Calculated properties

MgGa2Te4 (space group P-42m)
functional: DFT (r2SCAN)
ε∞ (r2SCAN): 7.93

potassium tetrafluoroargentate (KAgF4) (space group I4/mcm)
functional: DFT-PBEsol
crystallographic density Dx: 3.721 g/cm3
average nearest-neighbor distance ⟨dNN⟩: 2.046 Å
a-axis length: 5.874 Å
unit-cell edge length c: 11.54 Å
average distance from the Ag site to its 4 nearest neighbors: 1.918 Å
experiment: density = 3.81 g/cm³ (KBrF4 type, powder, X-ray density), a = 5.9 Å (powder diffraction)

Sr3Nd2Al2O9 (space group I4/mmm)
functional: hybrid DFT (HSE06)
remark: 4f levels left out
calculated band-gap energy: 4.2 eV

rock-salt NaF (space group Fm-3m)
functional: DFT (r2SCAN)
remark: without LO-TO splitting
highest Γ-point phonon frequency: 262 cm⁻¹
experiment: highest zone-centre phonon = 250.5 cm⁻¹

chalcopyrite BeSiAs2
functional: r²SCANh
calculated smallest valence-to-conduction band separation at the same k-point: 1.77 eV
crystallographic density Dx: 4.12 g/cm3
ΔE vs. competing phases: -124 meV/atom

KMgP (space group P4/nmm)
functional: DFT-PBE
conduction-band effective mass: 0.20 m_e

indium monobromide (InBr) (space group Cmcm)
functional: DFT (r2SCAN)
ε∞ (r2SCAN): 7.22
experiment: electronic permittivity = 6.5

Ta7Os2B4 (space group Immm)
functional: DFT-PBE
volume per atom: 13 Å^3/atom